Computed values

monoclinic copper silver selenide(11-1) (space group C2/m) | DFT (r2SCAN) | surface energy 0.21 J/m²
triclinic Cu3Mo2O9 (space group P-1) | hybrid DFT (HSE06) | volume 14.1 Å³ per atom; vs measured: Cu3Mo2O9 (Pna21): volume 13.74 Å³/atom (diffraction)
orthorhombic NdTiO3 (space group Pnma) | r2SCAN+U | rms displacement at 298 K (Nd, a) 0.070 Å | rms displacement at 298 K (Nd, b) 0.071 Å | rms displacement at 298 K (Nd, c) 0.072 Å | rms displacement at 298 K (Ti, a) 0.062 Å | rms displacement at 298 K (Ti, b) 0.060 Å | rms displacement at 298 K (Ti, c) 0.061 Å
monoclinic ordered ZnSiP1.5Sb0.5 (space group C2) | hybrid DFT (HSE06) | electron effective mass 0.29 electron masses